Simulation summary

compound, space group, case, theory, volume [Å³/atom], expt.
2H delafossite AgAlO2, -, -, LDA, 10.5, volume 11.09 Å³/atom (diffraction)
NaTl2Bi, "P42/mmc, No. 131", -, r²SCAN, 30.0, -
GaH2Br5, "P1, No. 1", -, r2SCAN+rVV10, 26.6, -
Hg2Zn2(SO4)3, "P1, No. 1", -, r²SCAN, 15.2, -
rock salt MgS, "Fm-3m, No. 225", +1% (001) biaxial strain, PBE+D3(BJ), 17.8, unstrained MgS (Fm-3m): volume 17.61 Å³/atom (diffraction)
wurtzite AlP, -, -, GGA-PBE, 20.9, -
CoNiSi4, C2/m, +2% biaxial strain in the (001) plane, SevenNet-l3i5 (machine-learned potential), 13.1, -
KLiPt, P63/mmc, -, r²SCAN, 24.7, -